Computed values

Zn5Sc3 (space group No. 65) was studied in GGA-PBEsol, where its ΔHf equals -0.3 eV per atom.

Within r2SCAN+rVV10 shifted to the HSE06 gap, InHS (space group No. 12) is found to have a computed blueshift of the absorption onset from the bandgap of 0.10 eV, a photon energy hν at the 10 per micron onset of direct absorption of 3.58 eV, an α at 589 nm (direct transitions only) of 0.00 per μm and an ideal solar cell efficiency for a 0.5 μm thick absorber with direct absorption only of 9.3 %.

Within rVV10, Ge at the Ag position in AgNCO (space group No. 11) (1 of 8 replaced) (remark: doubtful) is found to have a computed largest eigenvalue gap in the neighborhood of the Fermi level of 1.013 eV.

Within r²SCAN, La3FeO7 (space group No. 63) is found to have a saturation magnetization of 0.23 T.

Within r²SCAN, ThH2Po (space group No. 59) is found to have a mean atomic volume of 18 Å^3/atom.

Ba5Ga6H2 (space group No. 165) was studied in r²SCAN, where its formation energy relative to the convex hull equals 0.0 meV atom⁻¹, its cohesive energy (E_coh) equals 3.05 eV per atom and its theoretical density equals 4.85 g cm⁻³.

Within r2SCAN+rVV10, the 119Sn Mössbauer spectrum of BaAu2SnS4 (space group C2221) is found to have an isomeric shift of Sn referred to CaSnO3 or SnO2 of 1.53 mm/s, a Mössbauer quadrupole splitting of tin of -0.21 mm/s, an EFG Vzz (Sn) of 2.48 ×10²¹ V/m² and an EFG asymmetry parameter η at the Sn site of 0.19.

In experiments on unstrained Al4SiC4 (hexagonal wurtzite-type Al4SiC4, P63mc), the smallest direct gap is 3.2 eV (phase modulated spectroscopic ellipsometry). Al4SiC4 (space group No. 186) ((0001) plane strained biaxially by -3%, remaining dimensions unchanged) was studied in r²SCAN, where its computed lowest direct bandgap equals 2.138 eV.

Within r²SCAN, SrZn2Sn2 (space group No. 129) is found to have a mean atoms-in-molecules (AIM) charge on Sr of 1.41 e, a mean atoms-in-molecules (AIM) charge on Zn of -0.11 e and a mean atoms-in-molecules (AIM) charge on Sn of -0.59 e.

Within r2SCAN+rVV10, Sr2CaSnO (space group No. 123) is found to have a mean atoms-in-molecules (AIM) basin volume for Sr of 19.6 Å³, a mean atoms-in-molecules (AIM) basin volume for Ca of 15.5 Å³, a mean atoms-in-molecules (AIM) basin volume for Sn of 55.3 Å³ and a mean atoms-in-molecules (AIM) basin volume for O of 16.6 Å³.

Within r2SCAN+rVV10, La4PdPTe2 (space group No. 10) is found to have a mean atoms-in-molecules (AIM) charge on La of 1.55 e, a mean atoms-in-molecules (AIM) charge on Pd of -1.65 e, a mean atoms-in-molecules (AIM) charge on P of -1.87 e and a mean atoms-in-molecules (AIM) charge on Te of -1.34 e.

A H interstitial in Sr6CaAl4O12Te (space group No. 123) was studied in the study of a defect (r2SCAN, against HSE06's band edges), where its defect formation energy (DFE) with EF at the center of the band gap, under defect-favoring growth conditions equals -0.05 eV.